Simulation summary

K3AgH4 in Imm2 by r2SCAN -> average volume per atom 20 Å³ per atom
AgBiCr2O8 in I-4 by r2SCAN -> average volume per atom 12 Å³ per atom [measured: volume 12.94 Å³/atom (diffraction)]
K3PuZr2Te6 in C2/m by r2SCAN+rVV10 -> average volume per atom 33 Å³ per atom
Zr₃Ti₃Mn₂CoPd₃ in Cmm2, No. 35 by HSE06 -> average volume per atom 16 Å³ per atom
RhPtZn₄Si₂ in P6̄m2, No. 187 by r2SCAN -> average volume per atom 15 Å³ per atom
ordered Ti₀.₅Zr₀.₅SnP in P4mm, No. 99 by HSE06 -> average volume per atom 20 Å³ per atom
FrCoTaO₂F₄ in C2, No. 5 by r2SCAN+U -> average volume per atom 17 Å³ per atom
Ga₃Te₄ in C2/m, No. 12 by PET-OMat-S (machine-learned potential) -> average volume per atom 31 Å³ per atom
ordered Cs₂Te₀.₅S₀.₅ in I4̄m2, No. 119 by r2SCAN+rVV10 -> average volume per atom 72 Å³ per atom
Sr3Fe2RuO9 in P4/mmm by r2SCAN+U -> average volume per atom 12 Å³ per atom
TlMn₃(CO₃)₄ in R32, No. 155 by r2SCAN+U -> average volume per atom 11 Å³ per atom
BaLaLuO₂ in P4/mmm, No. 123, 1 + 1 superlattice by PBEsol -> average volume per atom 29 Å³ per atom
ordered YScSe₁.₅S₀.₅ in Pm, No. 6, -3% biaxial strain in the (001) plane by mBEEF -> average volume per atom 21 Å³ per atom
Eu₃Fe₄Ge₄ in Immm, No. 71 by PBE+U -> average volume per atom 19 Å³ per atom
titanium(IV) pyrophosphate in Pc, No. 7 by r2SCAN+rVV10 -> average volume per atom 13 Å³ per atom
Ga3Al2P2Sb3 in R3m, +0.5% biaxial strain in the (0001) plane by PBEsol -> average volume per atom 25 Å³ per atom
LaY₀.₂₅In₀.₇₅O₃ in Pnma, No. 62, random solid solution by r2SCAN -> average volume per atom 14 Å³ per atom
FeSnPb in Ima2, No. 46, no spin by HISS -> average volume per atom 19 Å³ per atom
AuNiSb in F4̄3m, No. 216 by MACE-MPA-0 (machine-learned potential) -> average volume per atom 19 Å³ per atom
TiCuGe in P6̄2m, No. 189 by PET-MAD-S 1.6 (machine-learned potential) -> average volume per atom 14 Å³ per atom
Ti₄AgAl₅ in P4/mmm, No. 123 by PBEsol -> average volume per atom 16 Å³ per atom
V₄RhPt in F4̄3m, No. 216 by PBEsol -> average volume per atom 13 Å³ per atom
WSi₂O₆ in C2/c, No. 15 by r2SCAN+U -> average volume per atom 13 Å³ per atom
K₂MnUTe₄ in P2/m, No. 10 by r2SCAN+rVV10 -> average volume per atom 34 Å³ per atom